DFT-r2SCAN predicts that B1 hafnium nitride (+1.6% uniaxial deformation along [110], cell otherwise fixed) (remark: without LO-TO splitting) has a highest zone-center phonon of 492 cm-1.

DFT (LDA) predicts that gamma-titanium aluminide (pressure: 5 GPa) (remark: without LO-TO splitting) has a highest zone-center phonon of 342 cm-1.

DFT-r2SCAN predicts that lanthanum scandate (LaScO3) (Imma, orthorhombic) (remark: without LO-TO splitting) has a highest zone-center phonon of 694 cm-1.

PET-OMAD-S (machine-learned potential) gives LaRu2Si2 (I4/mmm) (remark: without LO-TO splitting) a highest zone-center phonon of 381 cm-1.

DFT-PBEsol predicts that 3C-silicon carbide (F-43m, cubic) (remark: without LO-TO splitting) has a highest zone-center phonon of 788 cm-1. When SiC (F-43m) is measured, the highest zone-centre phonon is 797.5 cm⁻¹ (3C (zinc blende), 292 K, FTIR reflectance).

MACE-MPA-0 (machine-learned potential) gives SrZr3O6 (P4/mmm, tetragonal) (remark: without LO-TO splitting) a highest zone-center phonon of 743 cm-1.

PET-OMAD-S (machine-learned potential) gives nickel disilicide (NiSi2) (Fm-3m, cubic) (remark: without LO-TO splitting) a highest zone-center phonon of 316 cm-1.

r2SCAN+rVV10 gives MgCdSi2As4 (Pc, monoclinic) (remark: without LO-TO splitting) a highest zone-center phonon of 407 cm-1.

SevenNet-l3i5+D3(BJ) (machine-learned potential) gives Ga4PN3 (P-43m, cubic) (pressure: 15 GPa) (remark: without LO-TO splitting) a highest zone-center phonon of 626 cm-1.

DFT-r2SCAN gives TiNbAlC (P-6m2, hexagonal) (remark: without LO-TO splitting) a highest zone-center phonon of 644 cm-1.

DFT-PBEsol gives B1 scandium nitride (under biaxial strain of +2.25% in the (001) plane) (remark: without LO-TO splitting) a highest zone-center phonon of 347 cm-1. Experiment gives ScN (Fm-3m) a highest zone-centre phonon of 340.7 cm⁻¹ (film, spectroscopic ellipsometry).

r2SCAN+rVV10 predicts that CsCuCd2Te3 (Ama2, orthorhombic) (remark: without LO-TO splitting) has a highest zone-center phonon of 190 cm-1.

DFT-HSE06 gives Cs2PbF6 (P-3m1, trigonal) (remark: without LO-TO splitting) a highest zone-center phonon of 515 cm-1.

DFT-r2SCAN predicts that thallium indium diselenide (TlInSe2) (P6_3/mmc, hexagonal) (remark: without LO-TO splitting) has a highest zone-center phonon of 204 cm-1.

DFT-PBEsol predicts that ZrHfO4 (I4_1/a, tetragonal) (remark: without LO-TO splitting) has a highest zone-center phonon of 699 cm-1.

PBE+rVV10L predicts that CaF2-type cobalt disilicide (remark: without LO-TO splitting) has a highest zone-center phonon of 336 cm-1.

DFT-PBEsol predicts that C14 ZrOs2 (remark: without LO-TO splitting) has a highest zone-center phonon of 242 cm-1.

DFT-r2SCAN gives HfNbCN (P3m1, trigonal) (remark: without LO-TO splitting) a highest zone-center phonon of 712 cm-1.

r2SCAN+rVV10 predicts that Cs2SrBr4 (I-42d, tetragonal) (remark: without LO-TO splitting) has a highest zone-center phonon of 133 cm-1.

r2SCAN+rVV10 gives sodium tetrafluoroaluminate (NaAlF4) (Cmcm, orthorhombic) (remark: without LO-TO splitting) a highest zone-center phonon of 695 cm-1.

PET-OMAD-S (machine-learned potential) gives Al2AsP (P3m1) (remark: without LO-TO splitting) a highest zone-center phonon of 410 cm-1.

DFT-PBEsol gives cubic boron arsenide (F-43m, cubic) (pressure: 3 GPa) (remark: without LO-TO splitting) a highest zone-center phonon of 707 cm-1. As measured, BAs (zinc blende, F-43m) at ambient pressure has a highest zone-centre phonon of 698 cm⁻¹ (single crystal, 294 K, Raman spectroscopy).

DFT-PBEsol gives CdZnSeTe (R3m) (remark: without LO-TO splitting) a highest zone-center phonon of 184 cm-1.

DFT-PBE predicts that B1 lead selenide (pressure: 2 GPa) (remark: without LO-TO splitting) has a highest zone-center phonon of 53 cm-1. Experimentally, PbSe (Fm-3m) at ambient pressure has a zone-centre TO phonon of 44 cm⁻¹ (300 K).